Computed values

* tantalum oxide (Ta2O5) in Cmmm, No. 65: PBE0@PBE computed smallest direct gap 5.238 eV [experiment: Ta2O5 (Amm2): band gap 4.0 eV (powder, diffuse reflectance)]
* calcium cadmium oxide (Ca3CdO4) in Pm-3m, No. 221: GGA-PBEsol energy of formation -2.59 eV per atom
* potassium manganese chloride (K2MnCl6) in Fm-3m, No. 225: a test of r2SCAN+U's magnetic order (no splitting calculated) mean altermagnetic splitting in HSE06 0.000 eV
* K2Ge2Se5 in C2/c, No. 15: r2SCAN+rVV10 density 3.77 g/cm³, energy above competing phases -6 meV/atom, cohesive energy 3.40 eV/atom [experiment: K2Ge2Se5 (monoclinic, second modification): density 3.669 g/cm³ (100 K, X-ray density)]